Computed values

Within HSE03, a 2D slab of Ge3SSeTe (No. 156) (2-layer stack) is found to have a calculated energy band gap of 0.00 eV.

Within HSE06@PBE, Hf3ZrO8 (No. 115) (under biaxial strain of -1% in the (100) plane) is found to have a calculated energy band gap of 6.29 eV.

Within r2SCAN, SnTaS2 (No. 187) is found to have a calculated energy band gap of 0.00 eV. Measurements on SnTaS2 (P63/mmc) find a band gap of 0 eV (a metal, no gap).

Na2BaP4O12 (No. 125) was studied in DD-r²SCANH with spin-orbit coupling, where its calculated energy band gap equals 9.89 eV.

Rb4Cu2Fe4O9 (P-1) was studied in r²SCAN+rVV10, where its calculated energy band gap equals 2.26 eV.

SnCd2S3 (I4/mmm) was studied in r2SCAN, where its calculated energy band gap equals 0.00 eV.

WMo3S4Se4 (No. 6) (+2% biaxial strain in (001), no Poisson relaxation) was studied in rev-vdW-DF2, where its calculated energy band gap equals 0.47 eV.

Within WC, a (001) slab of scheelite LaNbO4 (8.6 Å thin film) is found to have a calculated energy band gap of 3.73 eV. As measured, LaNbO4 (C2/c) has an optical gap of 4.35 eV (from a fit that allows for excitons, at an unstated temperature, by diffuse reflectance, on a powder).

Within HSE06, LiBS2O8 (No. 81) is found to have a calculated energy band gap of 8.81 eV.

NaPCO (No. 160) was studied in SCAN, where its calculated energy band gap equals 2.76 eV.

Within WC, Ga2AsN (No. 115) is found to have a calculated energy band gap of 0.00 eV.

ZnSiN2 (No. 156) (under biaxial strain of -2% in the (0001) plane) was studied in HSE06@PBE, where its calculated energy band gap equals 2.38 eV.

Within rev-vdW-DF2, SnCl2F2 (I4/mmm) is found to have a calculated energy band gap of 2.23 eV.

MgZnGeSe4 (I-4) (start: r²SCAN) was studied in GW (G0W0 from r²SCAN), where its calculated energy band gap equals 3.39 eV.

BaSi(BO3)2 (No. 167) was studied in HSE06, where its calculated energy band gap equals 6.72 eV.

Within r2SCAN, Hf2GeAs3 (P-4m2) is found to have a calculated energy band gap of 0.00 eV.